formula; symmetry; system; theory; remark; result; experiment
VS₂O₈; C2/m, monoclinic; -; r2SCAN+U+rVV10; -; "vibrational entropy (50 K) 20 J/(mol K); vibrational entropy (100 K) 55 J/(mol K); vibrational entropy (200 K) 123 J/(mol K); vibrational entropy (298 K) 184 J/(mol K); vibrational entropy (600 K) 328 J/(mol K); vibrational entropy (1000 K) 453 J/(mol K)"; -
Rh₂AsTe; P4mm, tetragonal; -; r2SCAN+rVV10; -; "energy above hull 149 meV/atom; cohesive energy 4.68 eV/atom; states at Fermi level 0.32 per eV per atom; unenhanced Sommerfeld coefficient 3.00 mJ/(mol K²); density 7.79 g/cm³; formation energy with spin-orbit coupling -0.367 eV/atom"; -
In₃BiS₆; P2₁/m, monoclinic; -; r2SCAN+rVV10; -; "vibrational entropy (50 K) 54 J/(mol K); vibrational entropy (100 K) 130 J/(mol K); vibrational entropy (200 K) 257 J/(mol K); vibrational entropy (298 K) 346 J/(mol K); vibrational entropy (600 K) 513 J/(mol K); vibrational entropy (1000 K) 639 J/(mol K)"; -
Al₂PdRu; Cmmm, orthorhombic; -; PBEsol+DMFT; -; electronic heat capacity coefficient γ 1.960 mJ/(mol K²); -
V3W2; R-3m; -; PBEsol+DMFT; -; electronic heat capacity coefficient γ 15.305 mJ/(mol K²); -
RbCs₂F₃; I4/mmm, tetragonal; -; DFT-r2SCAN; -; "vibrational entropy (50 K) 51.6 J/(mol K); vibrational entropy (100 K) 119.4 J/(mol K); vibrational entropy (200 K) 210.6 J/(mol K); vibrational entropy (298 K) 267.6 J/(mol K); vibrational entropy (600 K) 370.8 J/(mol K); vibrational entropy (1000 K) 446.4 J/(mol K)"; -
ScVPd14; P4/mmm; -; DFT-r2SCAN; -; "energy above hull 25 meV/atom; cohesive energy 4.43 eV/atom; states at Fermi level 1.04 per eV per atom; unenhanced Sommerfeld coefficient 39.0 mJ/(mol K²); density 10.97 g/cm³"; -
In₂PtNiMg₂Li₂; P-4m2, tetragonal; -; DFT-r2SCAN; -; "energy above hull 5 meV/atom; cohesive energy 3.19 eV/atom; states at Fermi level 0.34 per eV per atom; unenhanced Sommerfeld coefficient 6.32 mJ/(mol K²); density 7.01 g/cm³; formation energy with spin-orbit coupling -0.475 eV/atom"; -
SnScH; P-6m2, hexagonal; -; DFT-r2SCAN; -; "energy above hull 0.0 meV/atom; cohesive energy 3.82 eV/atom; states at Fermi level 0.22 per eV per atom; unenhanced Sommerfeld coefficient 1.56 mJ/(mol K²); density 5.60 g/cm³; formation energy with spin-orbit coupling -0.616 eV/atom"; -
NiMg₂; I4/mcm, tetragonal; -; PBEsol+DMFT; -; electronic heat capacity coefficient γ 2.295 mJ/(mol K²); -
NiP4; C2/c; -; DFT-r2SCAN; -; "energy above hull 70 meV/atom; cohesive energy 3.84 eV/atom; states at Fermi level 0.46 per eV per atom; unenhanced Sommerfeld coefficient 5.35 mJ/(mol K²); density 3.94 g/cm³"; -
CsCl-type CoSi; -; -; PBEsol+DMFT; -; electronic heat capacity coefficient γ 6.676 mJ/(mol K²); CoSi (P213): Sommerfeld coefficient = 1 mJ/(mol K²) (at a low temperature, from the heat capacity, on a single crystal)
CuK₅PoO₂; P4/mmm, tetragonal; -; r2SCAN+rVV10; -; "vibrational entropy (50 K) 53.1 J/(mol K); vibrational entropy (100 K) 140.4 J/(mol K); vibrational entropy (200 K) 262.8 J/(mol K); vibrational entropy (298 K) 343.8 J/(mol K); vibrational entropy (600 K) 494.1 J/(mol K); vibrational entropy (1000 K) 607.5 J/(mol K)"; -
In₂Sr₃As₄; Pnnm, orthorhombic; -; r2SCAN+rVV10; -; "vibrational entropy (50 K) 48.6 J/(mol K); vibrational entropy (100 K) 140.4 J/(mol K); vibrational entropy (200 K) 273.6 J/(mol K); vibrational entropy (298 K) 358.2 J/(mol K); vibrational entropy (600 K) 512.1 J/(mol K); vibrational entropy (1000 K) 626.4 J/(mol K)"; -
Bi₂ZnCa; P4/nmm, tetragonal; -; r2SCAN+rVV10, harmonic; -; "ratio of the lowest phonon gap's upper edge to its lower (1 if there is no gap) by r2SCAN 1; zero-point energy by r2SCAN 17.5 meV per atom; vibrational entropy at 298 K by r2SCAN 192.0 J/(mol K)"; -
alpha-RuI₃; R-3, rhombohedral; -; r2SCAN+rVV10; -; "energy above hull 0.0 meV/atom; cohesive energy 2.91 eV/atom; states at Fermi level 0.68 per eV per atom; unenhanced Sommerfeld coefficient 6.40 mJ/(mol K²); density 6.13 g/cm³; formation energy with spin-orbit coupling -0.136 eV/atom"; "RuI3 (hexagonal, P63/mcm): density = 6 g/cm³ (298 K); RuI3 (phase not stated): formation enthalpy = -65.7 kJ/mol (298 K)"
MgMoNbC; P-3m1, trigonal; on the lattice of NbMoInC; PBEsol+DMFT; -; electronic heat capacity coefficient γ 8.072 mJ/(mol K²); -
GaCo₄Fe; P3m1, trigonal; -; r2SCAN, harmonic, at constant volume; -; harmonic heat capacity at 298 K by r2SCAN 137.4 J/(mol K); -
GaPd₈As₂; Immm, orthorhombic; -; DFT-r2SCAN; -; "energy above hull 52 meV/atom; cohesive energy 4.16 eV/atom; states at Fermi level 0.34 per eV per atom; unenhanced Sommerfeld coefficient 8.7 mJ/(mol K²); density 10.57 g/cm³"; -
InCu₃Ca₄; Pmm2, orthorhombic; -; DFT-r2SCAN; -; "energy above hull 77 meV/atom; cohesive energy 2.98 eV/atom; states at Fermi level 0.61 per eV per atom; unenhanced Sommerfeld coefficient 11.52 mJ/(mol K²); density 3.79 g/cm³"; -
CsCl-type RhIn; Pm-3m; -; PET-OMAD-S (machine-learned potential); -; "mean linear thermal expansion coefficient at 300 K 12.29 10⁻⁶/K; mean Grüneisen parameter at 300 K 2.361; heat capacity at constant pressure at 300 K 49.22 J/(mol K); entropy at 298.15 K 73.94 J/(mol K)"; -
glassy titanium-tantalum-zirconium-silicon (56 at.% Ti, 18 at.% Ta, 12 at.% Zr and 14 at.% Si); -; -; DFT-r2SCAN; "a learned potential made the glass; some cells are partly ordered"; "vibrational entropy at 300 K 3.84 k_B per atom; zero-point energy 34.8 meV/atom"; -
InMn₂CrN; P4/mmm, tetragonal; -; DFT-r2SCAN; -; "energy above hull 52 meV/atom; cohesive energy 3.74 eV/atom; states at Fermi level 0.47 per eV per atom; unenhanced Sommerfeld coefficient 5.50 mJ/(mol K²); density 7.15 g/cm³"; -
CaMoO3; P21/c; -; r2SCAN+U; -; "isochoric heat capacity (50 K) 10.5 J/(mol K); isochoric heat capacity (100 K) 39.0 J/(mol K); isochoric heat capacity (200 K) 79.0 J/(mol K); isochoric heat capacity (298 K) 98.0 J/(mol K); isochoric heat capacity (600 K) 116.5 J/(mol K); isochoric heat capacity (1000 K) 121.5 J/(mol K)"; -